First-principles data

Crystal  Space group  Case  measured  Functional  Remark  Result
cesium lead bromide  Cmcm, orthorhombic  -  CsPbBr3 (Pnma): volume 39.83 Å³/atom (diffraction)  PBEsol  -  volume 37.1 Å³ per atom
LaAuIn₄  Cmcm, orthorhombic  -  -  r²SCAN  -  C44 9.5 GPa; C55 39.3 GPa; C66 18.2 GPa
CsCl-type ammonium chloride  P-43m, cubic  -  NH4Cl (sal ammoniac, Pm-3m): formation enthalpy -75.15 kcal/mol  r²SCAN  -  formation energy -0.66 eV/atom
MnCoGa(11-20) surface  P-3m1, trigonal  -  -  r²SCAN  -  WF 4.64 eV
TaFe4Ag  F-43m  -  -  r²SCAN  -  ε″ (interband, 0.5 eV) 60; ε″ (interband, 0.75 eV) 79; ε″ (interband, 1 eV) 54; ε″ (interband, 1.25 eV) 41; ε″ (interband, 1.5 eV) 33; ε″ (interband, 2 eV) 24
Cu₃Nb₂O₈  P-1, triclinic  -  ordered moment 0.89 μB (triclinic, polar helicoidal magnetic phase, powder, for Cu, 1.6 K)  r²SCAN  not the ground state  largest atomic spin magnetic moment 0.681 μ_B
WN(10-10)/Ge(111) junction, fit 3  -  -  -  r2SCAN+rVV10  -  closest atomic contact across the interface 1.99 Å; interfacial dipole energy 0.152 eV
Ge/Si₀.₃₁₂₅Ge₀.₆₈₇₅ on Si₀.₀₃₁₂₅Ge₀.₉₆₈₇₅(001)  -  -  -  HSE06 + spin-orbit coupling  -  conduction band discontinuity ΔEc (positive if higher in the second layer) -0.146 eV; valence band discontinuity ΔEv (positive if higher in the first layer) 0.204 eV; theoretical band gap Eg of the first layer 0.714 eV; theoretical band gap Eg of the second layer 0.773 eV
43.9Al₂O₃-36ZrO₂-20.1TiO₂ glass (mol%)  -  -  -  r2SCAN+rVV10  a learned potential made the glass; this method failed its lab check; its conductivities tend to be low  AF thermal conductivity at 600 K 1.46 W m-1 K-1
kesterite-type Cu₂ZnGeTe₄  -  at 300 K  -  r2SCAN+rVV10  -  median heat-carrier MFP 150 nm; median vg of heat-carrying phonons 2.1 km/s; median phonon lifetime (heat-carrying modes) 74 ps
NaAlP  C2/m  -  -  r²SCAN  -  average Bader charge of Na 0.83 e; average Bader charge of Al 1.43 e; average Bader charge of P -2.26 e
Zr₄PdSn  P4/mcc, tetragonal  -  -  r²SCAN  -  ε″ (interband, 3 eV) 13; ε″ (interband, 5 eV) 8.8
Mn2Rh6B  Fm-3m  -  -  r²SCAN  -  theoretical band gap 0.00 eV
BaCuAlGe₂  I-4m2, tetragonal  -  -  r²SCAN  -  formation energy -0.39 eV/atom
NbCuGe  Pnma, orthorhombic  -  -  r²SCAN  -  zz component of the Nb electric-field-gradient tensor in its principal axis system 2.57 ×10²¹ V/m²; Nb-site field-gradient asymmetry parameter 0.52; size of the Nb NMR quadrupolar coupling CQ 19.9 MHz; frequency of the uppermost Nb NQR line 3.25 MHz; zz component of the Cu electric-field-gradient tensor in its principal axis system 1.06 ×10²¹ V/m²; Cu-site field-gradient asymmetry parameter 0.58
Li₇CoN₄  P4₂/nmc, tetragonal  -  -  r²SCAN  -  effective mass of holes in the a–b plane 0.91 m_e; mh* along c 5.9 m_e
In₀.₂₅Ga₀.₇₅P/In₀.₁₂₅Al₀.₈₇₅P on GaAs(110)  -  -  -  HSE06 + spin-orbit coupling  -  conduction band discontinuity ΔEc (positive if higher in the second layer) -0.233 eV; valence band discontinuity ΔEv (positive if higher in the first layer) 0.424 eV; theoretical band gap Eg of the first layer 1.899 eV; theoretical band gap Eg of the second layer 2.090 eV
Cd4ZnSeTe4  I-4m2  -2.25% biaxial strain in the (001) plane, other dimensions held  -  r²SCAN  -  lowest ω_opt(Γ) (< 0 if imaginary) 26.10 cm-1
Ca₄BiPO  I4mm, tetragonal  -  -  r2SCAN shifted to the HSE06 gap + spin-orbit coupling  -  theoretical blueshift of the absorption onset from the bandgap 0.17 eV; photon energy hν at the 10 per micron onset of direct absorption 2.55 eV; coefficient of direct absorption for 589 nm light 5.0 per μm; theoretical maximum power conversion efficiency of a 0.5 μm thick solar cell from direct absorption 26.3 %
silver nitrate  R3c, rhombohedral  O-site C (C_{O}), in equilibrium with the phases into which the crystal would decompose  -  r2SCAN with HSE06 band edges  -  energy of formation for net charge +1 with the electron chemical potential at the VBM 8.17 eV; energy of formation for net charge 0 with the electron chemical potential at the VBM 8.34 eV; energy of formation for net charge -1 with the electron chemical potential at the VBM 10.69 eV; energy of formation for net charge -2 with the electron chemical potential at the VBM 14.36 eV
chalcopyrite cadmium germanium arsenide  I-42d, tetragonal  at 600 K  -  r2SCAN+rVV10  -  median heat-carrier MFP 87 nm; median vg of heat-carrying phonons 2.2 km/s; median phonon lifetime (heat-carrying modes) 35 ps
LaAuZn₂  Amm2, orthorhombic  -  -  r²SCAN  -  unscreened free-carrier plasma energy ħω_p 3.63 eV; minimum unscreened ħω_p over polarizations 3.33 eV; lowest plasmon frequency 12.42 eV; LSPR quality factor −ε′/ε″ (λ = 633 nm) 0.37; solar absorptance of an opaque sample 35 %; visible light transmittance of a 10 nm film 24 %
MgIn2Se4  R-3m  electrons  -  r2SCAN + spin-orbit coupling  The undoped crystal's own electrons and holes change the coefficient by 10 μV/K or more up to 10¹⁸ per cm³ at 900 K, and the second set's often at heavier doping and lower temperature too. Those values hang on the gap, and on giving electrons and holes the same relaxation time. r2SCAN usually makes a gap too narrow. HSE06 gives these bands a gap of 1.17 eV  thermopower S with 1e+18 carriers/cm³ at 300 K -246 μV/K; thermopower S with 1e+19 carriers/cm³ at 300 K -90 μV/K; thermopower S with 1e+20 carriers/cm³ at 300 K -25 μV/K
Ba₂InBi₅  I4mm, tetragonal  -3.6% uniaxial strain along [110], other dimensions held  -  HSE06  -  theoretical band gap 0.00 eV